| compound | space group | system | method | remark | result | experiment |
|---|---|---|---|---|---|---|
| Sc6SiAs2Te3 | C2/m, no. 12 | - | r²SCAN | - | real part of the dielectric function at 633 nm 7.0; ε″(633 nm) 11 | - |
| VIr2Zn | P4/mmm, no. 123 | +2% (001) biaxial strain | GGA-PBEsol | - | minimum optical phonon frequency ω_min at the Γ point (imaginary modes negative) 88.24 cm⁻¹ | - |
| SrNiBr6 | R-3, no. 148 | - | HSE | - | C33 39.87 GPa; C44 10.82 GPa | - |
| film of cubic ScAuSn(110) on orthorhombic Sb2Se3(100) | - | - | r²SCAN+rVV10 | - | work of separation (WoS) 1.27 J/m2; minimum atom–atom distance between film and substrate 2.60 Å; interface dipole -0.41 eV | - |
| Si(100)/Ca5Au3 interface | - | - | r²SCAN | - | γ_int 0.00 J/m2 | - |
| La2NpO6 | C2/m, no. 12 | - | r²SCAN+U | - | magnetisation μ0M 0.090 T | - |
| Ca6TeSe5 | C2/m, no. 12 | holes | HSE06 + SOC | - | maximum S²σ/τ at 300 K 5.5 ×10¹⁰ W/(m K² s); maximum S²σ/τ at 600 K 14 ×10¹⁰ W/(m K² s); maximum S²σ/τ at 900 K 24 ×10¹⁰ W/(m K² s) | - |
| In3AlP2Sb2 | Cm, no. 8 | - | GGA-PBEsol | - | ΔHf -0.13 eV per atom | - |
| orthorhombic Ca2Sn | - | 300 K | r²SCAN | - | cubic-to-harmonic force ratio in percent at classical thermal displacements 18; 100 × τ_4ph⁻¹/τ_total⁻¹ for heat-carrying modes 6; percentage of lattice thermal conductivity from wave-like tunnelling 9 | - |
| C4H6ClNO6S2 | P212121, no. 19 | - | r²SCAN+rVV10 | - | average net Bader charge per C atom 0.61 e; average net Bader charge per H atom 0.14 e; average net Bader charge per O atom -1.29 e; average net Bader charge per N atom -1.35 e; average net Bader charge per S atom 3.00 e; average net Bader charge per Cl atom -0.16 e | - |
| YAlIrO6 | P-31c, no. 163 | - | HSE | - | calculated minimum direct band gap 1.95 eV | - |
| InAl2NAs2 | Imm2, no. 44 | - | r²SCAN | - | volume 19.7 Å3/atom | - |
| CdIn4As4Se | R3m | electrons | HSE06 + SOC | - | S at carrier concentration 1e+18 cm⁻³ and T = 600 K -188 μV/K; S at carrier concentration 1e+19 cm⁻³ and T = 600 K -72 μV/K | - |
| phase II CsNO3 | - | - | revPBE+D3 | - | volume 19.3 Å3/atom | volume = 17.70 Å³/atom (diffraction) |
| a-Si0.71Sc0.16Mg0.13O1.79 | - | - | r²SCAN | a learned potential made the glass | form. energy -3.012 eV per atom | - |
| FeSi2 | Cmce | interstitial H, in the growth that favours it most | r²SCAN with HSE06 band edges | - | E_f(q = +1, EF = E_VBM) 0.38 eV; E_f(q = 0, EF = E_VBM) 1.88 eV; E_f(q = -1, EF = E_VBM) 3.65 eV | - |